{"compound": "SrBi₂Nb₂O₉", "space_group": "Cmc2₁, no. 36", "method": "r2SCAN", "static relative permittivity": 95.6, "lab value": "static permittivity = 160 (orthorhombic Aurivillius (m = 2), ceramic, 300 K, dielectric spectroscopy)"}
{"compound": "In₂PAs", "space_group": "Pmc2₁, no. 26", "method": "r2SCAN", "remark": "doubtful", "static relative permittivity": 13.4}
{"compound": "BaAu₂GeS₄", "space_group": "I222, no. 23", "method": "r2SCAN and r2SCAN+rVV10", "static relative permittivity": 11.6}
{"compound": "MoSBr", "space_group": "F-43m", "method": "r2SCAN", "static relative permittivity": 8.2}
{"compound": "spinel ZnGa2O4", "space_group": "Fd-3m", "method": "PBEsol", "static relative permittivity": 11.2, "lab value": "static permittivity = 9.8 (spinel, at 9 GHz, depends on ceramic density)"}
{"compound": "orthorhombic LaS₂", "method": "r2SCAN", "static relative permittivity": 18.3}
{"compound": "ZnBeSe2", "space_group": "Cm", "method": "r2SCAN", "static relative permittivity": 8.6}
{"compound": "BaBi₂F₁₂", "space_group": "P-1, no. 2", "method": "r2SCAN and r2SCAN+rVV10", "static relative permittivity": 7.1}
{"compound": "CaAu₂O₄", "space_group": "I4₁/a, no. 88", "method": "r2SCANh", "static relative permittivity": 9.9}
{"compound": "antifluorite K₂O", "method": "r2SCAN", "static relative permittivity": 7.9, "lab value": "static permittivity = 16 (at 450 MHz)"}
{"compound": "CdSiAsP", "space_group": "I2₁2₁2₁, no. 24", "method": "r2SCAN", "static relative permittivity": 12.9}
{"compound": "KMn(SeO₄)₂", "space_group": "P-1, no. 2", "method": "r2SCAN and HSE06", "static relative permittivity": 7.4}
{"compound": "Sc₂(SeO₃)₃", "space_group": "P6₃/m, no. 176", "method": "r2SCAN", "static relative permittivity": 8.0}
{"compound": "Mg5S3Se2", "space_group": "Cm", "system": "-2.4% biaxial strain in the (001) plane", "method": "PBEsol", "static relative permittivity": 6.9}
{"compound": "BaMg₂O₃", "space_group": "Immm, no. 71", "method": "r2SCAN", "static relative permittivity": 15.3}
{"compound": "BiNbO₄", "space_group": "P-1, no. 2", "method": "r2SCAN", "static relative permittivity": 45.7, "lab value": "BiNbO4 (Pnna): static permittivity = 42.7 (ceramic, microwave, with 0.8 wt% V2O5 sintering aid, sintered 960 C)"}
{"compound": "CsTaB₂O₆", "space_group": "Pmn2₁, no. 31", "method": "r2SCAN", "static relative permittivity": 14.1}
{"compound": "Lu₂GeO₅", "space_group": "P2₁/c, no. 14", "method": "r2SCAN", "static relative permittivity": 11.9}
{"compound": "CoZrF₆", "space_group": "R-3m, no. 166", "method": "r2SCAN+U and HSE06", "remark": "has imaginary modes", "static relative permittivity": 5.5}
{"compound": "SrCaNiWO6", "space_group": "Pc", "method": "r2SCAN+U and HSE06", "static relative permittivity": 18.8}
{"compound": "Cs2K2OAt2", "space_group": "I4/mmm", "method": "PBEsol", "remark": "doubtful", "static relative permittivity": 7.4}
{"compound": "RhRuF₆", "space_group": "R-3, no. 148", "method": "r2SCAN and HSE06", "static relative permittivity": 5.3}
{"compound": "AuSnF₆", "space_group": "P-1, no. 2", "method": "r2SCAN+rVV10 and HSE06", "static relative permittivity": 5.9}
{"compound": "KNd₂CuS₄", "space_group": "Cmcm, no. 63", "method": "r2SCAN", "static relative permittivity": 14.9}